Computed values

[DFT-r2SCAN] Ca8NiIn2 (C2/m): average volume per atom = 31 Å3/atom
[DFT-r2SCAN] LiTi4S8 (C2/m): average volume per atom = 19 Å3/atom
[r²SCAN+rVV10] ordered SnSe0.75S0.25 (Pmn21): average volume per atom = 27 Å3/atom
[DFT-r2SCAN] SrPtO3 (Cmcm): average volume per atom = 12 Å3/atom
[r²SCAN+rVV10] tetragonal CoSe (P4/nmm): average volume per atom = 18 Å3/atom; vs experiment: CoSe (P63/mmc): volume 15.12 Å³/atom (diffraction)
[SOGGA] MgHg2Zn2Te5 (C2221): average volume per atom = 31 Å3/atom
[DFT-HSE06] t-LaVO4, +1.5% (001) biaxial strain: average volume per atom = 15 Å3/atom; vs experiment: unstrained LaVO4 (P21/c): volume 13.91 Å³/atom (diffraction)
[r²SCAN+rVV10] Mn3CrS8 (R-3m): average volume per atom = 18 Å3/atom
[vdW-DF-cx] geikielite (MgTiO3) (R-3), -4.5% uniaxial strain along [0001]: average volume per atom = 10 Å3/atom; vs experiment: unstrained MgTiO3 (R-3): volume 10.26 Å³/atom (diffraction)
[DFT-r2SCAN] HfZrSbAs (P-3m1): average volume per atom = 22 Å3/atom
[OFR2] Co2Ni7 (P-31m): average volume per atom = 10 Å3/atom
[DFT-r2SCAN] Sc8FeAl2 (C2/m): average volume per atom = 21 Å3/atom
[SevenNet-0 (machine-learned potential)] MnFe2Al (F-43m) (remark: not the ground state): average volume per atom = 12 Å3/atom
[r²SCAN+rVV10] ordered Hg0.25Cd0.75Te (I-42m): average volume per atom = 35 Å3/atom
[r²SCAN+U] NiPdPuO6 (P-31c): average volume per atom = 12 Å3/atom
[DFT-PBEsol] SnGe4SiN8 (R3m): average volume per atom = 10 Å3/atom
[HISS] MnHfF6 (P-1) (remark: doubtful): average volume per atom = 17 Å3/atom
[DFT-r2SCAN] AuInSn (P63mc): average volume per atom = 24 Å3/atom
[PET-MAD-S 1.6 (machine-learned potential)] Nb11W (Immm), under 10 GPa: average volume per atom = 17 Å3/atom
[TM] Co2FeAl (P4/mmm): average volume per atom = 11 Å3/atom
[MACE-MPA-0 (machine-learned potential)] SrPbCu4O4 (I-4m2): average volume per atom = 15 Å3/atom
[DFT-r2SCAN] TaNbInC (P-3m1): average volume per atom = 16 Å3/atom
[PET-OMat-S+D3(BJ) (machine-learned potential)] wurtzite AlAs: average volume per atom = 23 Å3/atom; vs experiment: AlAs (F-43m): volume 22.67 Å³/atom (diffraction)
[HSE06+D3(BJ)] 3R-TaS2 (R3m), -3% [0001] uniaxial strain: average volume per atom = 18 Å3/atom; vs experiment: unstrained TaS2 (Fmm2): volume 35.06 Å³/atom (diffraction)